Computed values

We ran r2SCAN meta-GGA on MgPdIn (I4mm) and found that its average QTAIM atomic volume of Mg is 5.9 Å^3, its average QTAIM atomic volume of Pd is 24.5 Å^3 and its average QTAIM atomic volume of In is 23.6 Å^3.

We ran r²SCAN+rVV10 on C$_{18}$H$_{26}$N$_2$O$_{14}$S$_2$ (P$\bar{1}$) and found that its mean Bader charge on carbon atoms is 0.29 e, its mean Bader charge on hydrogen atoms is 0.33 e, its mean Bader charge on oxygen atoms is -1.31 e, its mean Bader charge on nitrogen atoms is -1.14 e and its mean Bader charge on sulfur atoms is 3.36 e.

When PdLiF$_5$ (C2/c) is calculated with HSE06 hybrid DFT, the calculated electronic band gap is 2.28 eV.

When Al$_2$Fe$_3$Si$_4$ (Cmcm) is calculated with r2SCAN meta-GGA, the reflectance at a wavelength of 450 nm is 43 %, the reflectance at a wavelength of 550 nm is 42 %, the reflectance at a wavelength of 633 nm is 43 % and the reflectance at a wavelength of 650 nm is 44 %.

When yellow-phase cesium tin iodide is calculated with r²SCAN+rVV10, the u$_{rms}$(I) along a at 298 K is 0.164 angstrom, the root-mean-square displacement of iodine atoms along b at 298 K is 0.170 angstrom and the r.m.s. amplitude of thermal vibration of I along the c-axis at T = 298 K is 0.167 angstrom.

We ran r²SCAN+rVV10 on NiY$_6$Te$_2$ (P$\bar{6}$2m) and found that its DOS at E$_F$ is 0.69 per eV per atom.

We ran HSE06 hybrid DFT on LiGeBS$_4$ (I$\bar{4}$) and found that its calculated electronic band gap is 3.68 eV.

When ZnZrBaAs$_3$ (P2$_1$/m) is calculated with r²SCAN+rVV10, the CIE L* is 65, the a* is 4, the CIELAB b* (+ yellow, − blue) is 4 and the CIE 1976 a,b chroma is 6.

We ran r²SCAN+rVV10 on PuNaCsCl$_6$ (P$\bar{3}$1c) and found that its bulk modulus K is 12 GPa.

We ran r2SCAN meta-GGA on CoZrSc$_4$ (C2/m) and found that its Sc 3d projected DOS at the Fermi level (states/eV per Sc atom) is 0.74, its Zr 4d projected DOS at the Fermi level (states/eV per Zr atom) is 1.24 and its Co 3d projected DOS at the Fermi level (states/eV per Co atom) is 0.22.

In the lab, NH4Fe(HCO2)Cl2 (C2/c) shows a volume of 12.06 Å³/atom (90 K, diffraction). We ran r²SCAN+U+rVV10 on NH$_4$Fe(HCO$_2$)Cl$_2$ (C2/c) and found that its cell volume per atom is 11.8 A^3/atom.

When P63/mmc Lu(0001) on C2/c ZrMo2O8(11-1) is calculated with r²SCAN+rVV10 with HSE06 band edges (remark: this method failed a lab check: a barrier's change between two metals on one substrate), the n-type SBH is 0.402 eV and the p-type SBH is 3.93 eV.